First-principles data

rhombohedral Cu3TaTe3S in R3m, rhombohedral / r²SCAN and r²SCAN+rVV10 (remark: signs depend on the cell's orientation) / Pockels tensor component r22: -1.58 pm/V / Pockels tensor component r33: 0.42 pm/V / Pockels tensor component r51: -0.23 pm/V / Pockels tensor component r13: 0.12 pm/V
monoclinic Ba(VO)2(AsO4)2 in Cc, monoclinic / r²SCAN+U / formation energy from the elements: -2.2 eV atom⁻¹
Y4SnPTe2 in P2/m / r²SCAN+rVV10 / atomic volume: 28 Å³/atom
monoclinic Ru3Ni2Al5 in P2/m, monoclinic / MACE-MPA-0 (machine-learned potential) / G_Hill: 105.5 GPa / Young's modulus (Voigt–Reuss–Hill average): 265.7 GPa / VRH Poisson's ratio: 0.259 / polycrystalline P-wave velocity: 6.772 km s⁻¹ / S-wave velocity of the polycrystalline material: 3.863 km s⁻¹ / Debye temperature derived from elastic moduli: 543.0 K
La2O3 in P1, no spin / r²SCAN / atomic volume: 18 Å³/atom; vs observed: La2O3 (Ia-3): volume = 18.62 Å³/atom (diffraction)
Sr2CaPd3Sb4 in P-4m2, neutral Sr vacancy, 30-atom cell / PBEsol / electronic DOS in a window of about ±0.4 eV centered on the Fermi energy: 0.435 states/eV per atom
trigonal Ba3ZnNp2O9 in P-3m1, trigonal / r²SCAN / calculated electronic band gap: 0.7 eV
monoclinic Si5As2 in C2/m, monoclinic / HSE06 / calculated electronic band gap: 0.9 eV
tetragonal MgNi2Al in P4/mmm, tetragonal, +1.5% uniaxial deformation along [110] / r²SCAN+rVV10 / electronic DOS in a window of about ±0.2 eV centered on the Fermi energy: 0.535 states/eV per atom / mean Fermi velocity ⟨vF⟩: 4.909 10⁵ m/s / elastic strain energy: 1.292 meV/atom / applied uniaxial stress (σ > 0 for tension): 2.571 GPa
cubic Ru2ZrSi in Fm-3m, cubic / r²SCAN / ω_max: 374 cm^-1 / maximum longitudinal phonon frequency at the Gamma point: 313 cm^-1 / DOS-weighted average phonon frequency ωav: 213 cm^-1 / θD (from mean phonon frequency): 408 K / width of the largest phonon bandgap: 0 cm^-1 / ZPE: 39.6 meV/atom
CoInTeO6 in P312, electrons / HSE06 + SOC / max. power factor/τ (T = 300 K): 2.5 ×10¹⁰ W/(m K² s) / max. power factor/τ (T = 600 K): 6.6 ×10¹⁰ W/(m K² s) / max. power factor/τ (T = 900 K): 13 ×10¹⁰ W/(m K² s)
monoclinic MgAu8Ge2 in C2/m, monoclinic / r²SCAN / plasma energy: 5.13 eV / RMS Fermi velocity: 7.63 ×10⁵ m/s / product of electrical resistivity ρ and carrier mean free path λ: 15.2 ×10⁻¹⁶ Ω m² / smallest intraband plasma frequency: 4.69 eV / highest plasma frequency ωp in any direction: 5.62 eV / best-axis ρλ: 13.0 ×10⁻¹⁶ Ω m²